First-principles data

ordered Cl2BrO [#5]
functional: r²SCAN+D3
V/N: 28 Å^3/atom

body-centered cubic molybdenum, +2.4% uniaxial strain parallel to [111]
functional: PBE
V/N: 16 Å^3/atom
observed: unstrained Mo (Im-3m): volume 15.58 Å³/atom (diffraction)

Fe3Pt [#223]
functional: r2SCAN
V/N: 13 Å^3/atom
observed: Fe3Pt (Pm-3m): volume 12.97 Å³/atom (diffraction)

CaCrF5 [#15]
functional: r²SCAN+U+rVV10
V/N: 14 Å^3/atom
observed: volume 14.11 Å³/atom (diffraction)

zinc-blende ZnO, ε_biax = +1% in the (001) plane
functional: WC
V/N: 12 Å^3/atom
observed: unstrained ZnO (P63mc): volume 11.90 Å³/atom (298 K, diffraction)

aluminium phosphate [#65]
functional: HSE06
V/N: 8 Å^3/atom
observed: AlPO4 (P3121): volume 12.86 Å³/atom (diffraction)

copper scandium oxide [#58], ISPIN = 1
functional: r2SCAN
V/N: 11 Å^3/atom
observed: CuScO2 (P63/mmc): volume 12.78 Å³/atom (11 K, diffraction)

cesium lead trifluoride [#1]
functional: r²SCAN+rVV10
V/N: 22 Å^3/atom
observed: CsPbF3 (Pm-3m): volume 22.12 Å³/atom (diffraction)

YMgPdSn [#216]
functional: r2SCAN
V/N: 21 Å^3/atom

LaHfTa5Mo3 [Cmcm]
functional: r2SCAN
V/N: 19 Å^3/atom

Heusler ZrNi2Ga [Fm-3m]
functional: SCAN
V/N: 14 Å^3/atom
observed: volume 14.21 Å³/atom (diffraction)

zinc-blende boron phosphide [#216], +2% uniaxial strain parallel to [111]
functional: GFN1-xTB (tight binding)
V/N: 12 Å^3/atom
observed: unstrained BP (F-43m): volume 11.77 Å³/atom (diffraction)

RbCuCl2F [#15]
functional: r2SCAN
V/N: 24 Å^3/atom

TiSnS4 [#82]
functional: PET-OMAD-S (machine-learned potential)
V/N: 26 Å^3/atom

UON [R-3m]
functional: PBEsol
V/N: 12 Å^3/atom

TaW [Pm-3m]
functional: PBE
V/N: 17 Å^3/atom

face-centered cubic lithium metal
functional: PBEsol
V/N: 20 Å^3/atom
observed: volume 21.35 Å³/atom (diffraction)

Ag2HgTiS4 [I-4]
functional: r²SCAN+rVV10
V/N: 23 Å^3/atom

Li4Zn5Si3 [#187]
functional: PBEsol
V/N: 15 Å^3/atom

Sc2Mn3Rh [#194]
functional: r2SCAN
V/N: 17 Å^3/atom

rock-salt scandium arsenide [#225]
functional: PW91
V/N: 21 Å^3/atom
observed: volume 20.39 Å³/atom (diffraction)

Ga3P2N [#119]
functional: LDA
V/N: 16 Å^3/atom

Sr10Al2ClF25 [#227]
functional: r2SCAN
V/N: 14 Å^3/atom
observed: volume 14.57 Å³/atom (diffraction)

ordered Hf0.5Zr0.5I2 [#11]
functional: r²SCAN+rVV10
V/N: 32 Å^3/atom

TaMoC2 [#187]
functional: LDA
V/N: 10 Å^3/atom

GdSeI [Pmmn]
functional: r²SCAN+rVV10
V/N: 36 Å^3/atom

Al4Ge4Si3As5 [P-4m2]
functional: r2SCAN
V/N: 22 Å^3/atom

lithium peroxide [#189]
functional: r2SCAN
V/N: 8 Å^3/atom
observed: Li2O2 (P63/mmc): volume 8.37 Å³/atom (diffraction)

NaZnP [F-43m]
functional: r2SCAN
V/N: 19 Å^3/atom

Ra2CdWO6 [#164]
functional: r²SCANh
V/N: 18 Å^3/atom

HfSnGeS6 [#149]
functional: r²SCAN+rVV10
V/N: 22 Å^3/atom

LiRhAl2 [#225]
functional: LDA
V/N: 13 Å^3/atom
observed: volume 13.35 Å³/atom (diffraction)